Computed values

sodium strontium copper phosphide (NaSrCu2P2) [Pnnm] by r²SCAN => formation enthalpy -0.68 eV per atom
strontium thorium antimonide (SrThSb) [I4/mmm] by r2SCAN+rVV10 => site magnetic moment (max.) 0.21 μB, magnetic polarization J 0.11 T, magnitude of the spin polarisation P at the Fermi energy 11 %
zinc-blende AlAs [F-43m] by revPBE => effective mass of electrons 0.32 m0 [expt.: electron mass = 0.35 m_e (density-of-states, approximate)]
Si: silicon with 2 Sn added and 3 Si removed, structure 1195c1 by r²SCAN => energy change from the start -0.28 eV
Zr2SiP6 [P-62m], ISPIN = 1 by r²SCAN => formation enthalpy -0.52 eV per atom
HT-CoLiO2, biaxially strained by -0.75% in the (0001) plane by PBEsol => lowest zone-centre optic mode frequency (negative when imaginary) 253.5 cm⁻¹, average κ_L at room temperature 31.66 W/m·K, κ_L (⊥ c, 300 K) 43.26 W/m·K, c-axis lattice thermal conductivity at room temperature 8.454 W/m·K, mean κ_lat of the monoisotopic crystal at room temperature 32.27 W/m·K [expt.: unstrained CoLiO2 (R-3m): thermal conductivity = 4 W/(m K) (polycrystal, 280 K, steady-state)]
gallium aluminum germanide (GaAl2Ge3) [P2/m] by r²SCAN => magnetic moment 0.00 μB per atom
aluminum tantalum oxide (AlTaO4) [P2/c], (110)-oriented surface by r²SCAN => specific surface energy 1.42 J/m²
thallium tantalum sulfide (Tl3TaS4) [P-43m] by HSE06 with spin-orbit coupling => E_g,dir − E_g (HSE06+SOC) 0.15 eV, SOC-induced band gap narrowing (HSE06) 0.41 eV
manganese hafnium nitride (MnHfN2) [I41/amd] by r²SCAN => site magnetic moment (max.) 3.87 μB, magnetic polarization J 1.16 T, magnitude of the spin polarisation P at the Fermi energy 6 %, energy advantage of parallel spin alignment over the best alternative arrangement 13 meV per magnetic atom
magnesium beryllium nitride (MgBe2N2) [P-3m1], pressurized to 3 GPa by PBEsol => lowest zone-centre optic mode frequency (negative when imaginary) 336.0 cm⁻¹, average κ_L at room temperature 45.28 W/m·K, κ_L (⊥ c, 300 K) 52.43 W/m·K, c-axis lattice thermal conductivity at room temperature 31.00 W/m·K, mean κ_lat of the monoisotopic crystal at room temperature 47.73 W/m·K
D022 Al3Ta by PBE => electronic density of states near the Fermi level (within about 0.4 eV) 0.197 states/eV per atom
ordered K0.5Na0.5CN [R-3m] by r2SCAN+rVV10 => atomic volume 18.9 A^3/atom
NaBe4As3 [R-3m] by PBE => calculated direct band gap 1.43 eV
α-GaPO4 by at 0 K, r2SCAN => largest clamped electro-optic coefficient 0.70 pm/V, maximum clamped electro-optic figure of merit n³r 2.9 pm/V, maximum clamped EO figure of merit n³r/ε_r (ε_r in the field direction) 0.52 pm/V
fluorite-type CoSi2 [Fm-3m], -3% uniaxial strain along [001] by PBEsol => electrical resistivity at 300 K 9.2 uOhm cm [expt.: unstrained CoSi2 (Fm-3m): resistivity = 24 μΩ cm]
intermetallic LiMgPtSn [F-43m] by PET-OMAD-S (machine-learned potential) (remark: without LO-TO splitting) => maximum zone-center phonon frequency (no LO-TO splitting) 340 cm⁻¹
thallium calcium bismuth telluride (TlCa2BiTe4) [Cmmm] by r2SCAN+rVV10 => formation enthalpy -1.12 eV per atom
Mg3TeSeS [P63mc] by r2SCAN+rVV10 => atomic volume 21.2 A^3/atom
cesium platinum phosphide (CsPt4P) [P4/mmm] by r²SCAN => magnetic moment 0.00 μB per atom
intermetallic SrScTl2 [Fm-3m] by r²SCAN => formation enthalpy -0.32 eV per atom
Ag3SBr3Cl [C2], ISPIN = 1 by r2SCAN+rVV10 => atomic volume 24.5 A^3/atom
beryllium niobium nitride (Be2NbN3) [P6122] by r²SCAN => calculated direct band gap 1.53 eV
K2SO4 [P63mc] by HSE06 => magnetic moment 0.00 μB per atom